{"formula": "β-tridymite silica", "case": "[1-100], [0001] shear strain component = +3.6%", "xc": "LMBJ", "remark": "doubtful", "hole mass (harmonic mean over directions) [m_e]": 1.947}
{"formula": "orthorhombic CaCuZn4", "sg": "Pmma", "xc": "r²SCAN", "states at the Fermi level [per eV per atom]": 0.39}
{"formula": "rhombohedral Mn2ZrSnO6", "sg": "R3", "xc": "HSE06", "sizes of the largest moments within atomic spheres (Mn) [μB]": 4.19}
{"formula": "monoclinic titanium tetrafluoride", "sg": "C2/c", "xc": "r²SCAN+rVV10", "vibrational free energy (50 K) [meV/atom]": 60, "vibrational free energy (100 K) [meV/atom]": 58, "vibrational free energy (200 K) [meV/atom]": 45, "vibrational free energy (298 K) [meV/atom]": 24, "vibrational free energy (600 K) [meV/atom]": -76, "vibrational free energy (1000 K) [meV/atom]": -265}
{"formula": "Cu2HfTeSe2", "sg": "C2/m", "xc": "r²SCAN", "band centre from the valence band top (filled shells, Te 5p) [eV]": -2.83, "electrons per atom (filled shells, Se 4p)": 4.7, "band centre from the valence band top (filled shells, Se 4p) [eV]": -3.69}
{"formula": "rhombohedral MgCr3VS8", "sg": "R3m", "xc": "r²SCAN", "energy of formation [eV/atom]": -1.07}
{"formula": "monoclinic FrAu2CuSe2", "sg": "C2/m", "case": "under uniaxial strain of -1% in the [010] direction", "xc": "PBEsol", "lowest optical phonon at the zone centre (negative if imaginary) [cm⁻¹]": 34.75, "mean electronic relative permittivity": 6.481, "long-wavelength refractive index (mean over directions)": 2.546}
{"formula": "BaAg2MnV2O8", "sg": "P-3", "xc": "r²SCAN + SOC", "magnetic anisotropy constant [MJ/m³]": -0.066, "magnetic anisotropy energy [meV per magnetic atom]": -0.080, "spin magnetisation [T]": 0.30}
{"formula": "Ta2Se–single-layer WS2 interface", "xc": "r²SCAN+rVV10", "unrelaxed work of separation [J/m²]": 0.346, "spacing [Å]": 3.297, "work function of the contact [eV]": 3.759, "change of vacuum level on adding the sheet [eV]": 0.315}
{"formula": "tetragonal CoNiSi4 (001)", "sg": "P4/mmm", "case": "terminated by a half layer of Ni, with 2 Si beneath", "xc": "r²SCAN", "tensile surface stress averaged over directions [N/m]": 0.9}
{"formula": "amorphous (SnO2)0.424(ZnO)0.326(In2O3)0.087(GeO2)0.163", "xc": "r²SCAN+rVV10", "remark": "a learned potential made the glass", "density [g/cm³]": 6.005, "Young's modulus [GPa]": 100.984, "mean coordination of the cations": 5.139, "mean bond length [Å]": 2.025, "formation energy [eV/atom]": -1.712}
{"formula": "monoclinic AuAs2", "sg": "C2/c", "xc": "r²SCAN", "states at Fermi level with spin-orbit coupling [per eV per atom]": 0.39}
{"formula": "3R-zirconium dichloride", "sg": "R3m", "experimental value": "volume 21.33 Å³/atom (diffraction)", "xc": "rev-vdW-DF2", "volume [Å³/atom]": 21.3}
{"formula": "triclinic Gd4Hf3O12", "sg": "P-1", "xc": "r²SCAN", "bulk over shear modulus": 2.23, "longitudinal sound speed [km/s]": 5.56, "transverse sound speed [km/s]": 2.94, "mean sound speed [km/s]": 3.29, "Debye temperature [K]": 412, "minimum lattice thermal conductivity [W/(m K)]": 1.1}
{"formula": "trigonal Ac2AsH2Cl", "sg": "P-3m1", "xc": "r²SCAN", "electron mass (in the ab plane) [m_e]": 0.40, "electron mass (along c) [m_e]": 0.41}
{"formula": "orthorhombic Ag2HgSnSe2S2", "sg": "Fmm2", "xc": "r²SCAN+rVV10", "remark": "may be too low, without LO-TO splitting", "highest phonon frequency [cm-1]": 331}